First-principles data

Formula, Space group, Case, Functional, Remark, Result, experiment
rhombohedral AlV(BO3)2, R-3, "u: 8.2, double counting: following, bands: r2scan, kelvin: 600", r2SCAN+DMFT at 600 K with U = 8.2 eV, -, magnetic-ion PDOS normalized to the total DOS at the poorer DMFT gap edge (0 when the gap is absent or determined by a wide band) 89 %, -
orthorhombic Li2(N2H4)(BH4)2, P2_12_12_1, -, r2SCAN+rVV10, -, enthalpy of formation -0.31 eV/atom, -
tetragonal zinc cyanamide, I-42d, -, r²SCAN, -, electron band mass 0.78 m₀, -
ZnO(0001)–TiZn3 interface, -, -, r²SCAN, -, interface energy E_int -1.33 J/m^2, -
γ-InSe, R3m, -, optB86b-vdW, doubtful: it includes the strain energy of another functional's geometry, enthalpy of formation -0.48 eV/atom, "formation enthalpy = -118 kJ/mol (powder, 298 K, standard enthalpy from Barin's thermochemical tables)"
RbBiCl4, C2/c, -, HSE, -, theoretical smallest valence-to-conduction band separation at the same k-point 4.55 eV; theoretical Eg^SOC 3.55 eV; theoretical lowest direct energy gap with spin–orbit effects 3.59 eV, -
(210) tetragonal zinc germanium arsenide surface, P-4m2, -, r2SCAN+rVV10, -, surface energy 0.84 J/m^2, -
rhombohedral MgNiTi2O6, R3, -, r2SCAN+U, -, Néel temperature 5.4 K; mean-field critical temperature 6.5 K; Curie-Weiss temperature θCW -1.1 K; bandwidth of spin-wave excitations 2.0 meV; maximum spin-wave velocity 0.69 km s⁻¹, -
monoclinic Sr6Cu2N, P2_1/c, -, r²SCAN, -, "Drude plasma energy ħΩ_p 2.10 eV; Fermi velocity vF (rms) 3.20 ×10⁵ m/s; ρ·λ 37.8 ×10⁻¹⁶ Ω m²; ωp,min 1.96 eV; maximum plasma energy ħω_p 2.19 eV; resistivity scaling figure of merit ρλ for the best axis 35.4 ×10⁻¹⁶ Ω m²", -
cubic ScHfRuCo, F-43m, -, MACE-MPA-0 (machine-learned potential), without LO-TO splitting, highest optical phonon frequency at Γ 231 cm-1, -
Rb3Ho2YSe6, C2/m, -, r2SCAN+rVV10, -, enthalpy of formation -2.04 eV/atom, -
orthorhombic Na2PtSe2, Cmc2_1, -, r²SCAN, signs depend on the cell's orientation, ionic Pockels tensor component r51^ion -0.54 pm/V; ionic Pockels tensor component r33^ion 3.43 pm/V; ionic Pockels tensor component r13^ion 0.25 pm/V; ionic Pockels tensor component r23^ion -1.50 pm/V; ionic Pockels tensor component r42^ion 0.07 pm/V, -